Within PBEsol+DMFT, orthorhombic Co2PtNi [No. 38] is found to have a Sommerfeld coefficient γ of 81.44 mJ/(mol K²).

tetragonal RuO2 (ruthenia) [No. 136] (under biaxial strain of -2.25% in the (001) plane) was studied in PBEsol+DMFT, where its Sommerfeld coefficient γ equals 10.983 mJ/(mol K²). As measured, RuO2 (P42/mnm) has a Sommerfeld coefficient of 5.13 mJ/(mol K²) (from 1.1 to 10 K, from the heat capacity, on a single crystal).

The (100) surface of LaNiAs2 [P4/nmm] (9.9 Å film) was studied in PBEsol+DMFT, where its Sommerfeld coefficient γ equals 11.452 mJ/(mol K²).

Within PBEsol+DMFT, 1T-palladium diselenide (PdSe2) is found to have a Sommerfeld coefficient γ of 3.096 mJ/(mol K²).

D022 vanadium trialuminide (VAl3) was studied in PBEsol+DMFT, where its Sommerfeld coefficient γ equals 3.168 mJ/(mol K²).

monoclinic Ir2Co2NiAl5 [No. 10] was studied in PBEsol+DMFT, where its Sommerfeld coefficient γ equals 11.42 mJ/(mol K²).

Within PBEsol+DMFT, the (010) monoclinic CoFe2Se4 surface [No. 12] (5.2-Å-thick slab) is found to have a Sommerfeld coefficient γ of 60.802 mJ/(mol K²).

rhombohedral Zr2OsCo [No. 166] (under biaxial strain of -3% in the (110) plane) was studied in PBEsol+DMFT (remark: not the ground state), where its Sommerfeld coefficient γ equals 15.200 mJ/(mol K²).

Within PBEsol+DMFT, cubic HfRuRhGa [No. 216] is found to have a Sommerfeld coefficient γ of 0.832 mJ/(mol K²).

Within PBEsol+DMFT, D022 VPt3 [I4/mmm] is found to have a Sommerfeld coefficient γ of 15.244 mJ/(mol K²).

Within PBEsol+DMFT, tetragonal Fe5BSi2 [No. 140] is found to have a Sommerfeld coefficient γ of 64.592 mJ/(mol K²).

Within PBEsol+DMFT, trigonal Ta2VWN4 [No. 156] (under biaxial strain of -2.4% in the (0001) plane) is found to have a Sommerfeld coefficient γ of 4.368 mJ/(mol K²).